With r2SCAN+D4, we obtain for NbSeCl (C2/m) a formation energy of -1.19 eV per atom.

Calculations on GaIBr4Cl4 (No. 5) with rev-vdW-DF2 yield a magnetic moment of 0.00 μB per atom.

With r²SCAN, we obtain for CsTaB2O6 (No. 189) an electronic permittivity of 3.28, a lowest optical vibration at Γ of 3 cm⁻¹, a highest vibration at Γ, with the longitudinal shift of 1584 cm⁻¹ and a mean frequency of the polar vibrations of 22 cm⁻¹.

Calculations on Li2CoSiO4 (No. 7) with PET-OMat yield a rise of pressure for each kelvin at fixed volume and 300 K by a learned potential of 3.64 MPa/K.

Calculations on TaNbAl6 (No. 65) with r²SCAN yield a density of states within about 0.4 eV of the Fermi level of 0.140 states/eV per atom and an energy of mixing from TaAl3 and NbAl3 in the I4/mmm structure of -1.085 meV/atom.

With GGA-PBE, we obtain for Cs2TiWN4 (No. 82) a density of 5.54 g/cm³, an energy above competing phases of -45 meV/atom and a cohesive energy of 5.34 eV/atom.

With GGA-PBEsol, we obtain for Zn2STe (No. 160) a lattice constant a of 4.044 Å, a lattice constant c of 19.85 Å, a density of 5.146 g/cm³, a mean distance to the nearest neighbour of 2.397 Å, a shortest distance from Zn to its first shell of neighbours of 2.305 Å and a longest distance from Zn to its first shell of neighbours of 2.625 Å.

With GGA-PBEsol, we obtain for L12 TaCo3 (No. 221) (-1% uniaxial strain along [001]) a density of 12.89 g/cm³, a mean distance to the nearest neighbour of 2.530 Å, a shortest distance from Ta to its first shell of neighbours of 2.530 Å, a longest distance from Ta to its first shell of neighbours of 2.547 Å and a mean transverse strain of 0.336 %. Experiment gives unstrained TaCo3 (α, Cu3Au type, Pm-3m) a density of 12.25 g/cm³ (X-ray density, metastable phase, X-ray diffraction).

With r2SCAN+D4, we obtain for YSeCl (No. 59) (gap: HSE06, wavelength: 589, thickness: 500) a calculated Kane energy of the transition across the least direct gap of 0.00 eV.

Calculations on MgCoFe4O8 (No. 160) with spin-polarised G0W0@HSE06 yield a margin from the conduction edge up to the lowest empty d level by G0W0 from HSE06 of 0.00 eV.

With GGA-PBEsol, we obtain for fluoroperovskite CsCaF3 a bulk modulus of 53 GPa. When CsCaF3 (Pm-3m) is measured, the bulk modulus is 50.9 GPa (from measured elastic constants).

With GGA-PBEsol, we obtain for B2NAs (No. 115) (at 3 GPa) (remark: without LO-TO splitting) a highest zone-center phonon of 847 cm⁻¹.

With HSE06 with charge correction, and PBE+U band edges corrected to HSE06, we obtain for Mg incorporated into Al24Ga12N36 a level above the valence edge of 0.5941 eV.

With GGA-PBEsol, we obtain for NaCl-type LiBr a static dielectric constant of 12.4. Experiment gives LiBr (Fm-3m) a static permittivity of 13.2 (NaCl type, infrared reflectivity oscillator fit).

With HSE06, we obtain for chalcopyrite CuGaTe2 a volume of 27.6 Å³ per atom.

With r2SCAN+rVV10, we obtain for Sc2CBr2 (No. 164) a density-of-states mass of the electrons of 2.14 mₑ, an electron mass in the lightest direction of 0.44 mₑ, an electron mass in the heaviest direction of 4.03 mₑ, an electrons' distance to the next band at their edge of 3.12 eV, a density-of-states mass of the holes of 2.40 mₑ and a hole mass in the lightest direction of 0.78 mₑ.

With r2SCAN+rVV10, we obtain for NaBeF3 (P21/c) a calculated band gap of 8.17 eV.

Calculations on LuSnGe (No. 63) with r²SCAN yield a volume of 22.4 Å³ per atom.

Calculations on CsZn2AlTe4 (No. 40) with r²SCAN yield a formation energy of -0.74 eV per atom.

Calculations on MnOF (No. 59) with r2SCAN+rVV10 yield a magnetic moment of 0.00 μB per atom.

With r2SCAN+rVV10, averaged at 300 K, we obtain for Rb2CrSe2 (No. 71) a mean hole mass of 2.71 mₑ.

With HSE06, we obtain for CuNi2F6 (P42/mnm) a calculated least direct gap of 4.08 eV.

Calculations on Na4Ni2O5 (C2) with r²SCAN yield a density of 3.43 g/cm³, an energy above competing phases of 126 meV/atom and a cohesive energy of 3.79 eV/atom.

Calculations on Hf2HgB2Te (No. 156) (wavelength: 1064, thickness: 10) with r²SCAN yield a chroma C* of 5, a share of sunlight that a flat surface absorbs of 46 %, a transmittance of daylight through a film 10 nm thick of 26 %, a width of the hyperbolic range of photon energy of 0.00 eV and a contrast of the reflectance between polarisations at 1064 nm of 25 points.